B2 osmium monosilicide | DFT (r2SCAN) | calculated density 14.33 g/cc | energy relative to competing phases 27 meV per atom | cohesive energy 6.74 eV per atom | density of states at the Fermi energy 0.131 per eV per atom [observed: density = 13.98 g/cm³ (CsCl type)]
Bi$_2$TeSe$_2$ [R3m] | hybrid DFT (HSE06) | computed VBM–CBM gap 1.02 eV [observed: Bi2TeSe2 (alloy, R-3m): band gap = 0.25 eV (ARPES at 10-80 K)]
FrAuCl$_4$ [C2/c] | r2SCAN+rVV10 | Au 5d electron count per atom (filled states) 9.0 | mean energy of the filled gold 5d states measured from the valence band edge -3.56 eV | Cl 3p electron count per atom (filled states) 5.4 | mean energy of the filled chlorine 3p states measured from the valence band edge -1.51 eV
VPd$_3$ in contact with H-terminated diamond(110) | DFT (r2SCAN) | interface energy E$_{int}$ 0.71 J m⁻²
Ta$_2$V$_{0.917}$Mg$_{0.083}$O$_6$ [P4$_2$/mnm], randomly substituted solid solution | hybrid DFT (HSE06) | computed VBM–CBM gap 1.56 eV
Ga$_3$AlPBi$_3$ [Pmm2] | DFT (PBEsol) | computed VBM–CBM gap 0.00 eV
Ca$_5$Au$_4$Ge [P4/mmm] | DFT (r2SCAN) | volume-normalised absorption cross-section of a small spherical particle in water over 400–700 nm 39 μm²/μm³ | volume-normalised absorption cross-section of a small spherical particle in water over 700–1350 nm 3.6 μm²/μm³
UCuC$_2$ [P4/nmm] | hybrid DFT (HSE06) | computed VBM–CBM gap 0.00 eV
BaGaTaO$_5$(010) surface [C2/c], 9.4 Å film | HSE12 | surface EA 3.17 eV
manganese disulfide (MnS$_2$) [I$\bar{4}$2d], double counting: fixed, bands: r2scan, kelvin: 600 | r2SCAN+DMFT at 600 K with a fixed double counting, paramagnetic | E$_g$ (DMFT, paramagnetic) 0.0 eV | local magnetic moment at long times in dynamical mean-field theory 1.61 μB | DMFT instantaneous local magnetic moment 2.5 μB [observed: MnS2 (Pa-3): band gap = 2.0 eV (approximate value quoted from Zhou et al.)]
Ra$_2$InSbO$_6$ [Fm$\bar{3}$m], Mössbauer hyperfine parameters of 121Sb | DFT (r2SCAN) | Sb isomer shift δ (vs. InSb) 8.00 mm/s | e²qQ for Sb 0.00 mm/s
BaIrF6 [R-3] | DFT (r2SCAN) | effective density of states at the valence band edge at 300 K 1.2e+21 per cm³ | ΔE to next VB (same spin) 0.00 eV | energy distance to the opposite-spin VBM 0.29 eV
BaCu$_2$GeSe$_4$ [P3$_1$21] | r2SCAN+rVV10 and r2SCAN (remark: signs depend on the cell's orientation) | piezoelectric constant e$_{11}$ 0.04 C/m² | piezoelectric constant e$_{14}$ -0.02 C/m²
ordered Cd$_{0.125}$Zn$_{0.875}$Se$_{0.25}$Te$_{0.75}$ [Pmm2], -1.6% biaxial strain in the (010) plane | GLLB-SC | computed VBM–CBM gap 1.58 eV
AgGa$_2$PSe$_2$ [I$\bar{4}$m2], +0.5% biaxial strain in the (001) plane | MN15-L | computed VBM–CBM gap 1.09 eV
CuGaSi$_2$As$_4$ [I$\bar{4}$] | hybrid DFT (HSE06) | volume 21.1 Å^3/atom
SrV0.5Nb0.5O3 [Pm-3m], random alloy | r2SCAN+U | mixing energy per atom (ΔE$_{mix}$) -100.3 meV per atom | solid-solution interaction parameter W -2.007 eV per shared site | net spin magnetic moment per atom 0.20 μB per atom | calculated density 5.52 g/cc | excess volume relative to Vegard's law 2.0 %
Nb$_2$FeSi$_2$ [C2/m] | DFT (r2SCAN) | EFG tensor eigenvalue V$_{zz}$ for Fe 3.53 ×10²¹ V/m² | Fe quadrupolar asymmetry parameter η$_Q$ 0.59
ordered Sc$_{0.4}$Ga$_{0.2}$Al$_{0.4}$N [Imm2], neutral N interstitial, 50-atom cell | DFT (r2SCAN) | total spin magnetic moment of the cell 1 μB | maximum site-projected spin moment 0.208 μB
LiBa$_4$CeCd$_4$P$_7$ [R3m] | DFT (r2SCAN) | net magnetization 0.00 μB per atom
HfPt [Pmma] | PET-OMat-S (machine-learned potential) | wavenumber of the lowest-lying optical phonon at the Brillouin zone centre (negative if imaginary) 40.47 1/cm
HfCo$_4$Pd [F$\bar{4}$3m] | DFT (r2SCAN) | mean Hf Bader volume 12.7 Å³ | mean Co Bader volume 12.0 Å³ | mean Pd Bader volume 17.1 Å³
LaRh$_2$B$_2$C [I4/mmm] | phonons alone in r2SCAN, at 300 K | r2SCAN electron mean free path at 300 K, including any spin-orbit correction 10.0 nm | phonon contribution to the electrical resistivity at 300 K 15.79 μΩ-cm
CaIrO3 [Pnma], (100) surface, ending in 2 O over Ca | DFT (r2SCAN) | local moment on the iridium atoms nearest the surface 0.42 μB